Simulation summary

Calculations on Li5CuO2S (P4/mmm) with HSE06 yield a computed direct gap E<sub>g</sub>^dir of 3.76 eV and a computed E<sub>g</sub> (with SOC) of 3.66 eV.
Calculations on the LaOCl/HgI<sub>2</sub> vdW heterojunction with r²SCAN+rVV10 yield an interlayer adhesion energy of 8.41 meV Å⁻², a vertical distance between the layers of 3.47 Å and an interface dipole Δ of -0.0327 eV.
Calculations on the 57R-SiC(10-14) surface (terminated by Si (out of Si<sub>4</sub>C<sub>4</sub>) over C (out of SiC), Si (out of SiC), a half layer of Si<sub>4</sub>C<sub>4</sub>, 2 C (out of SiC<sub>2</sub>), 2 Si, C, Si, a half layer of C, SiC (out of Si<sub>2</sub>C) and Si, from the bulk band edges) with r²SCAN yield an E<sub>vac</sub> − E<sub>CBM</sub> of 3.62 eV. As measured, SiC (6H, P63mc) has a surface electron affinity of 3.45 eV.
With r²SCAN, we obtain for monoclinic Al<sub>4</sub>Ag<sub>2</sub>Y<sub>3</sub> (C2/m) a zz component of the Ag electric-field-gradient tensor in its principal axis system of 13.2 ×10²¹ V/m² and a (V<sub>xx</sub> − V<sub>yy</sub>)/V<sub>zz</sub> at the Ag site of 0.16.
With r²SCAN+rVV10, we obtain for rhombohedral USm<sub>2</sub>NaS<sub>6</sub> (R3) an electron DOS effective mass of 16 m_0, an effective conduction band density of states (300 K) of 1.7e+21 per cm³, an energy offset of the next same-spin conduction band of 0.03 eV, a density of states effective mass of holes of 28 m_0, an effective density of states for holes at T = 300 K of 3.7e+21 per cm³ and an energy separation to the next valence band of the same spin of 0.63 eV.
Calculations on orthorhombic Ga<sub>2</sub>Sr<sub>2</sub>Ge<sub>3</sub> (Cmcm) with r²SCAN yield a R at λ = 450 nm of 51 %, a R at λ = 550 nm of 55 %, a R at λ = 633 nm of 55 % and a R at λ = 650 nm of 55 %.
With r²SCAN, we obtain for tetragonal Ir<sub>5</sub>Sc<sub>2</sub>SiB<sub>2</sub> (P4/mbm) a formation energy of -0.93 eV atom⁻¹.
With HSE06, we obtain for hexagonal ZnTe (P6<sub>4</sub>22) an average volume per atom of 26.1 Å³/atom. Experiment gives ZnTe (F-43m) a volume of 28.22 Å³/atom (diffraction).
Calculations on calcium in an interstitial position in glassy O-La (40 at.% La, balance O) (mean over sites, Fermi level at the valence band's top, against fcc Ca) with r²SCAN (remark: the same calculation in HSE06 failed its lab check; a learned potential made the glass) yield a defect formation energy (q = +2) of -5.86 eV, a defect formation energy (q = +1) of -2.62 eV and a defect formation energy (q = 0) of 0.89 eV.
With r²SCAN, we obtain for monoclinic Cu<sub>5</sub>Te<sub>2</sub>S<sub>2</sub> (C2/m) a zz component of the Te electric-field-gradient tensor in its principal axis system of 45.0 ×10²¹ V/m², a (V<sub>xx</sub> − V<sub>yy</sub>)/V<sub>zz</sub> at the Te site of 0.02, a zz component of the S electric-field-gradient tensor in its principal axis system of 1.29 ×10²¹ V/m², a (V<sub>xx</sub> − V<sub>yy</sub>)/V<sub>zz</sub> at the S site of 0.18, a S quadrupolar coupling magnitude of 2.16 MHz and a highest zero-field quadrupole resonance frequency of the S nuclei of 1.09 MHz.
Calculations on TiN with r²SCAN yield a strain ε of the best symmetry-retaining coincidence lattice with GaN(0001) of 6.4 %, a minimum coincidence cell area A<sub>min</sub> on GaN(0001) for misfit up to 2% of 132 Å², an ε<sub>misfit</sub> for the best simple lattice match to GaN(0001) without symmetry breaking of 6.4 % and a misfit strain for the best simple lattice match to GaN(0001) of 6.4 %.
With r²SCAN, we obtain for tetragonal Zn<sub>2</sub>Mg<sub>3</sub>Te<sub>5</sub> (I-4m2) (on the lattice of Cd3Zn2Te5) a wavenumber of the lowest-lying optical phonon at the Brillouin zone centre (negative if imaginary) of 36.03 cm-1.
Calculations on Ba vacancy in BaAgScSe3 (P21/m) with r²SCAN+rVV10 with HSE06 band edges yield an acceptor ionization energy (0/−1) of 0.03 eV, a transition level ε(0/−1) measured down from the CBM of 1.39 eV, a transition level ε(−1/−2) measured from the VBM of 0.11 eV and a transition level ε(−1/−2) measured down from the CBM of 1.30 eV.
With HSE06, we obtain for cubic GaTl<sub>5</sub>F<sub>8</sub> (F-43m) a computed direct gap E<sub>g</sub>^dir of 4.76 eV, a computed E<sub>g</sub> (with SOC) of 4.51 eV and a computed lowest direct bandgap including spin-orbit interaction of 4.61 eV.
Calculations on tetragonal Be<sub>2</sub>GeSiAs<sub>4</sub> (I-4) with r²SCAN yield a computed direct gap E<sub>g</sub>^dir of 1.41 eV.
Calculations on monoclinic SnCu<sub>2</sub>Ba<sub>2</sub> (C2/c) with r²SCAN yield a N(E<sub>F</sub>) with SOC of 0.09 per eV per atom.